Within r2SCAN+rVV10, Sr6PtSb2 (space group P-62m) is found to have an E_hull of 80 meV per atom, a cohesive energy E_c of 3.48 eV/atom, a DOS(E_F) of 0.36 per eV per atom, an unenhanced Sommerfeld coefficient γ of 7.56 mJ/(mol K²), a mass density of 5.12 g/cm³ and a formation energy per atom including spin-orbit coupling of -0.873 eV/atom. hexagonal NdVGe₃ (space group No. 194) was studied in DFT-r2SCAN, where its E_hull equals 0.0 meV per atom, its DOS(E_F) equals 0.15 per eV per atom, its unenhanced Sommerfeld coefficient γ equals 1.75 mJ/(mol K²), its mass density equals 7.14 g/cm³ and its net magnetic moment excluding 4f moments equals 0.00 μB per formula unit. tetragonal EuNi₂P₂ (space group No. 139) was studied in DFT-r2SCAN, where its E_hull equals 0.0 meV per atom, its cohesive energy E_c equals 4.62 eV/atom, its DOS(E_F) equals 0.62 per eV per atom, its unenhanced Sommerfeld coefficient γ equals 7.35 mJ/(mol K²) and its mass density equals 7.52 g/cm³. Experimentally, EuNi2P2 (I4/mmm) has a Sommerfeld coefficient of 93 mJ/(mol K²) (at a low temperature, from the heat capacity, on a single crystal) and a density of 7.49 g/cm³ (ThCr2Si2 type, X-ray density, X-ray diffraction). orthorhombic Ti₃Ta₂MoB₄ (space group No. 38) was studied in DFT-r2SCAN, where its E_hull equals 53 meV per atom, its cohesive energy E_c equals 6.74 eV/atom, its DOS(E_F) equals 0.53 per eV per atom, its unenhanced Sommerfeld coefficient γ equals 12.4 mJ/(mol K²), its mass density equals 9.08 g/cm³ and its formation energy per atom including spin-orbit coupling equals -0.708 eV/atom.